First-principles data

Calculations on MnAu₆Zn₂ [C2/m, #12] with DFT (r2SCAN) yield a volume of 16.8 Å3/atom.

With PET-OMAD-S (machine-learned potential), we obtain for CaS₃ [Aea2, #41] (-2.25% (001) biaxial strain) a volume of 20.8 Å3/atom.

Calculations on Ti₂HfMoC₄ [C2/m, #12] (+0.75% (001) biaxial strain) with DFT-PBEsol yield a volume of 10.6 Å3/atom.

Calculations on C6H6ClN [Pnma] with r²SCAN+rVV10 yield a volume of 9.7 Å3/atom. When it is measured, the volume is 10.21 Å³/atom (120 K, diffraction).

With HSEsol, we obtain for Ag₈In₈Te₁₅Se [C2, #5] a volume of 32.4 Å3/atom.

With r²SCAN+rVV10, we obtain for GeSe₂ [Fdd2, #43] a volume of 29.2 Å3/atom.

With GFN1-xTB (tight binding), we obtain for ordered Sn₀.₂₅Ge₀.₇₅ [R3m, #160] a volume of 26.2 Å3/atom.

Calculations on Co2Ni3Pd3 [P2/m] (-2% uniaxial strain along [010]) with DFT-PBEsol yield a volume of 12.0 Å3/atom.

With DFT (r2SCAN), we obtain for LaPt₃Sn [I4mm, #107] a volume of 21.0 Å3/atom.

Calculations on Mg₂Zn₃SSe₄ [R3m, #160] (+1.6% (101̄0) biaxial strain) with hybrid DFT (HSE06) yield a volume of 24.2 Å3/atom.

Calculations on BaAuAl₂Ge [I4mm, #107] with r²SCAN+D3(BJ) yield a volume of 22.0 Å3/atom.

Calculations on orthorhombic MgGeN2 [Pna21] with DFT (r2SCAN) yield a volume of 11.7 Å3/atom.